Simulation summary

Compound; Space group; Case; Method; Result; observed
rhombohedral La4Fe3O12; R-3, no. 148; -; DFT-r2SCAN; average volume per atom 11.8 Å³ per atom; -
trigonal YZnAlC2; P3m1, no. 156; -; DFT-r2SCAN; average volume per atom 12.9 Å³ per atom; -
cubic LaIn3; Pm-3m, no. 221; -; DFT-PBEsol; bulk resistivity at room temperature 15.8 μΩ·cm; resistivity = 15.7 μΩ cm (AuCu3 type, single crystal, 300 K, four-probe dc)
hexagonal La3Sb2Te3; P63/mcm, no. 193; -; DFT-PBE; magnetic moment per atom 0.00 μB/atom; -
KIBr2Cl2; Ima2; -; r²SCAN+rVV10; "density 3.31 g/cm³; formation energy ΔEcp relative to the most competing phases 7 meV per atom; cohesive energy Ec 2.21 eV per atom"; -
tetragonal potassium tetrafluoroborate; I-42m, no. 121; -; r²SCAN+rVV10; average volume per atom 14.8 Å³ per atom; KBF4 (Pnma): volume = 13.97 Å³/atom (diffraction)
CoPt; P-6m2; on the lattice of CoCu; DFT (LDA); computed energy band gap 0.00 eV; unstrained CoPt (P4/mmm): band gap = 0 eV (metallic, no gap)
CuAu-ordered Ga0.5Al0.5As; P-4m2, no. 115; -; HSE06+D3; average volume per atom 22.1 Å³ per atom; -
cubic Sr2HfTiO6; Fm-3m, no. 225; (001) biaxial strain, ε = +2%; PET-OMAD-S (machine-learned potential); average volume per atom 13.1 Å³ per atom; -
titanium nitride; -; ε_[111] = -2%, uniaxial; DFT-r2SCAN; average volume per atom 9.4 Å³ per atom; unstrained TiN (Fm-3m): volume = 9.49 Å³/atom (diffraction)
rhombohedral ZnGaAsTe; R3m, no. 160; -; r²SCAN+rVV10; B0 61 GPa; -
tetragonal Ag2BaHg2O4; P4/nbm, no. 125; -; DFT-PBE; average volume per atom 19.1 Å³ per atom; volume = 18.11 Å³/atom (diffraction)